Computed values

| formula | space group | case | theory | result | lab value |
|---|---|---|---|---|---|
| Ga2GeSe | I-42d | B on Ge's site | HSE06 | E(0/-) - E$_{VBM}$ 0.03 eV; E$_{CBM}$ - E(0/-) 1.17 eV | - |
| hexagonal Ca1 Fe3 Si2 | P6$_{3}$/mmc, #194 | - | r2SCAN | main component V$_{zz}$ of the EFG tensor at Ca -1.33 ×10²¹ V/m²; EFG asymmetry parameter η at the Ca site 0.00; Ca quadrupolar coupling magnitude 1.31 MHz; highest pure quadrupole resonance frequency of calcium 0.281 MHz; main component V$_{zz}$ of the EFG tensor at Si 0.87 ×10²¹ V/m²; EFG asymmetry parameter η at the Si site 0.00 | - |
| cubic Np1 Se1 | Pm$\bar{3}$m, #221 | - | r2SCAN | atomic volume 23 A^3/atom | - |
| orthorhombic Fe1 Pd1 | Pmma, #51 | - | mBEEF | density of states within about 0.2 eV of the Fermi energy 0.826 states/eV per atom; ⟨v$_{F}$⟩ 3.399 10⁵ m/s; degree of spin polarisation around E$_{F}$ -68.42 %; highest spin moment of any atom 3.211 μ_B | Fe1 Pd1 (P4/mmm): ordered moment = 3.01 μB (powder, for Fe, neutron diffraction at room temperature) |
| Nb3S4 | C2/m | - | r2SCAN | elastic constant C$_{46}$ 18.3 GPa | - |
| monoclinic Ag2 I8 Mg3 | C2/m, #12 | - | r²SCAN+rVV10 | ΔE$_{f}$ -0.9 eV/atom | - |
| rhombohedral H6 Pd1 Sr1 | R$\bar{3}$m, #166 | - | PBEsol | softest optical mode frequency at q = 0 (negative if unstable) 92.41 cm^-1; mean electronic dielectric constant ε$_{∞}$ 5.939; isotropically averaged refractive index n(λ → ∞) 2.437; refractive index difference n$_{e}$ − n$_{o}$ 0.082 | - |
| WC-type HfS | P-6m2 | (11-20) surface, 10.1 Å film | MACE-MPA-0 (machine-learned potential) | surface formation energy 1.2 J m⁻² | - |